| compound | space group | system | theory | result | experimental value |
|---|---|---|---|---|---|
| RbOsO2F2 | P4/mmm | - | r²SCAN+rVV10 | E_form -2.00 eV/atom | - |
| CaAg3Ga2 | Imma | - | r2SCAN | net magnetic moment μ 0.00 μB/atom | - |
| NaNiIO6 | P312 | - | r2SCAN | E_form -0.84 eV/atom | - |
| AlBNAs | R3m, #160 | -3% uniaxial strain parallel to [0001] | SCAN | calculated energy gap 0.76 eV | - |
| K₃InP₂ | Ibam, #72 | - | r²SCAN+rVV10 | volumetric mass density 2.64 g/cm3; formation energy ΔE_cp relative to the most competing phases -21 meV atom⁻¹; atomization energy per atom 2.61 eV/atom | density = 2.58 g/cm³ (orthorhombic, X-ray density) |
| copper iron diselenide (CuFeSe₂) | Pna2₁, #33 | - | r2SCAN | net magnetic moment μ 0.00 μB/atom | - |
| Li₂AlSn | P4/mmm, #123 | - | r²SCAN, for the best-conducting or the mean polarisation | energy of the lowest-lying plasmon mode for the most conducting or the mean polarization 13.27 eV | - |
| rock-salt ZrN | Fm-3m | - | PBEsol | DOS near E_F (about ±0.2 eV) 0.326 states/eV per atom; Fermi velocity averaged over the Fermi surface 10.38 10⁵ m/s; isotropically averaged Drude plasma energy 8.930 eV; direction-averaged ρλ 6.537 10⁻¹⁶ Ω m² | ZrN (Fm-3m): plasma energy = 8.07 eV (film, 295 K, Drude-Lorentz fit to published optical spectra) |